Measurements on Cs2NaFeCl6 (Fm-3m) find an ordered moment of 3.4 μB (for Fe, 1.5 K, neutron powder diffraction). At the optB86b-vdW level, double perovskite Cs2NaFeCl6 (space group Fm-3m) shows a spin magnetic moment μ_S on the iron atom of 3.84 Bohr magnetons.

In experiments on Fe2MnSi (Fm-3m), the ordered moment is 2.3 μB (L2_1 full Heusler, for Mn, neutron diffraction). At the optB86b-vdW level, Heusler Fe2MnSi shows a spin magnetic moment μ_S on the iron atom of 0.53 Bohr magnetons and a spin magnetic moment μ_S on the manganese atom of 2.46 Bohr magnetons.